Compound	Symmetry	System	Theory	Remark	Top optical phonon [cm⁻¹]	experiment
intermetallic Ca5Zn3	I4/mcm, tetragonal	-	r²SCAN	has imaginary modes; without LO-TO splitting	183	-
beta-Cu2HgI4	I-42m	+3% uniaxial strain along [001], other dimensions held	DFT-LDA	without LO-TO splitting	159	-
gallium arsenide (GaAs)	I4mm, tetragonal	-	HSE	without LO-TO splitting	238	GaAs (F-43m): highest zone-centre phonon 268.2 cm⁻¹ (far-infrared ellipsometry)
intermetallic BaGa5	P6/mmm, hexagonal	-	GGA-PBEsol	without LO-TO splitting	172	-
intermetallic Mg2Pd2Al	Immm, orthorhombic	-	MACE-MPA-0 (machine-learned potential)	without LO-TO splitting	327	-
Li4P2O7	P-1	-	r²SCAN	without LO-TO splitting	1196	-
erbium copper selenide (ErCuSe2)	P3m1, trigonal	-	r²SCANh	without LO-TO splitting	214	-
intermetallic Ti8MgPdZn2	I4/mmm, tetragonal	-	GGA-PBEsol	without LO-TO splitting	328	-
intermetallic HfZr2	P6/mmm, hexagonal	-	HSE	without LO-TO splitting	152	-
cesium tin gallium fluoride (CsSnGaF6)	P1, triclinic	-1.2% uniaxial strain along [001]	r²SCAN	doubtful; without LO-TO splitting	569	-
SrO4Cl2	Ccce, orthorhombic	-	r²SCAN+D3(BJ)	without LO-TO splitting	854	-
zinc telluride (ZnTe)	P6422, hexagonal	-2.4% biaxial strain in the (11-20) plane	r²SCAN	without LO-TO splitting	206	unstrained ZnTe (zinc blende, F-43m): highest zone-centre phonon 177 cm⁻¹ (single crystal, 300 K, off-resonance Raman)